{"formula": "Nb3Sn (cubic, Pm-3n, 8 atoms per cell, single crystal, 293 K, X-ray diffraction)", "source": "lab-measured", "unit cell volume [Å³]": 148}
{"formula": "KNa3Al4Si4O16 (nepheline, P63, Z = 2)", "source": "lab-measured", "unit cell volume [Å³]": 724}
{"formula": "SmCuMo2O8 (Pbca, 96 atoms per cell, diffraction)", "source": "lab-measured", "unit cell volume [Å³]": 1480}
{"formula": "Pb7F12Cl2 (P-6, Z = 1, single crystal, X-ray diffraction)", "source": "lab-measured", "unit cell volume [Å³]": 365}
{"formula": "LaPt4Ge12 (Im-3, 34 atoms per cell)", "source": "lab-measured", "unit cell volume [Å³]": 641}
{"formula": "Fe3P2H3O11 (Pbcn, 76 atoms per cell, diffraction)", "source": "lab-measured", "unit cell volume [Å³]": 745}
{"formula": "YCo5 (P6/mmm, Z = 1)", "source": "lab-measured", "unit cell volume [Å³]": 84}
{"formula": "CrB4 (Immm, 10 atoms per cell, diffraction)", "source": "lab-measured", "unit cell volume [Å³]": 74}
{"formula": "Cu2MnSnTe4 (tetragonal, I-42m, 16 atoms per cell)", "source": "lab-measured", "unit cell volume [Å³]": 443}
{"formula": "AuC5N11H6Cl2 (P-1, 50 atoms per cell, 150 K, diffraction)", "source": "lab-measured", "unit cell volume [Å³]": 647}
{"formula": "Al2Gd3 (Al2Zr3 type, P42/mnm, 20 atoms per cell)", "source": "lab-measured", "unit cell volume [Å³]": 528}
{"formula": "NaIO3 (Pna21, 20 atoms per cell, diffraction)", "source": "lab-measured", "unit cell volume [Å³]": 299}